## Na3Y(BO3)2 (space group P21/c)
r²SCAN results
EFG Vzz (Y): 2.06 ×10²¹ V/m²
electric field gradient asymmetry η at the yttrium nucleus: 0.81

## VGa12Al6 (space group R-3)
r²SCAN results
imaginary part of the dielectric constant due to interband transitions at 0.5 eV: 149
imaginary part of the dielectric constant due to interband transitions at 0.75 eV: 90
imaginary part of the dielectric constant due to interband transitions at 1 eV: 70
imaginary part of the dielectric constant due to interband transitions at 1.25 eV: 66
imaginary part of the dielectric constant due to interband transitions at 1.5 eV: 58
imaginary part of the dielectric constant due to interband transitions at 2 eV: 38

## RbLiBa2Th4CO3F12 (space group Cmmm)
r2SCAN+rVV10 results
V/N: 15.2 Å3/atom

## ZrMnP (space group P21/m)
r²SCAN results
magnetic moment: 0.25 Bohr magnetons per atom
measured: ZrMnP (Pnma): net moment = 0.633 μB/atom (at 50 K, by magnetometry, on a single crystal)

## La3Rh7Zn2 (space group R-3m)
r²SCAN results
remark: metallic, and in good metals electrons carry most of the heat
B/G: 3.22
longitudinal wave speed cL: 4.59 km s⁻¹
transverse elastic wave velocity vt: 2.15 km s⁻¹
mean sound speed: 2.42 km s⁻¹
θD: 276 K
κph,min: 0.72 W m⁻¹ K⁻¹

## W2Co3Si (space group P63/mmc)
r²SCAN results
W 5d orbital occupancy per atom: 5.0
tungsten 5d band centre (filled states only, Fermi level at zero): -3.03 eV
Co 3d orbital occupancy per atom: 7.9
cobalt 3d band centre (filled states only, Fermi level at zero): -2.29 eV
Si 3p orbital occupancy per atom: 3.0
silicon 3p band centre (filled states only, Fermi level at zero): -4.94 eV

## marcasite-type RuP2 (space group Pnnm)
PBE+D3 results
V/N: 14.3 Å3/atom
measured: volume = 14.42 Å³/atom (diffraction)

## Rb4PtO4 (space group C2/m)
r²SCAN results
hole effective mass along the a axis: 10 m₀
mh* along b: 18 m₀

## Pm-3m ThRh3(110) on I41md NbP(101)
r2SCAN+rVV10 results
ideal work of separation (W_sep): 4.57 J/m^2
shortest nearest-neighbor distance across the interface: 2.19 Å
contact potential: -1.23 eV

## NiAu2GaO6 (space group C2/c)
r2SCAN+U results
EFG Vzz (Ni): 3.40 ×10²¹ V/m²
abs(CQ) for Ni: 13.3 MHz
highest ν_NQR(Ni): 6.75 MHz
EFG Vzz (Ga): 7.88 ×10²¹ V/m²
electric field gradient asymmetry η at the gallium nucleus: 0.56

## Zn3GaAlSe6 (space group R3), Mg_{Al}
r2SCAN with HSE06 band edges results
remark: further charges may be stable
(0/-1) CTL above the VBM: 0.45 eV
(0/-1) CTL below the CBM: 2.13 eV

## Sr8P5F (space group I-4)
r2SCAN+rVV10 results
electron DOS mass mde: 0.41 m₀
effective DOS Nc (T = 300 K): 6.7e+18 per cm³
energy difference between the first and second conduction bands: 0.64 eV
hole eff. mass: 0.90 m₀
hole DOS mass mdh: 1.6 m₀
valence-band effective DOS at room temperature: 5.2e+19 per cm³

## Sr2CoN2 (space group C2/m)
r²SCAN results
mh* along b: 2.0 m₀
hole effective mass mh* at 14° from the (001) normal: 7.0 m₀
m* of holes at 14° from the a-axis: 25 m₀

## LaBi5Se4S4 (space group R-3m)
r2SCAN+rVV10 results
remark: the magnetic order is undecided
largest local moment: 0.05 μ_B
magnetic polarization J: 0.00 T
absolute DOS spin polarization at EF: 5 %

## LaRhIrSnP (space group P4/nmm)
r²SCAN results
La 5d orbital occupancy per atom: 2.1
lanthanum 5d band centre (filled states only, Fermi level at zero): -2.78 eV
La 4f orbital occupancy per atom: 0.2
lanthanum 4f band centre (filled states only, Fermi level at zero): -1.92 eV
Rh 4d orbital occupancy per atom: 8.3
rhodium 4d band centre (filled states only, Fermi level at zero): -3.03 eV

## Sr2PH (space group P21/c)
DD-RSH-CAM with spin-orbit coupling results
theoretical energy by which the lowest direct gap exceeds the band gap with the DD-RSH-CAM functional: 0.13 eV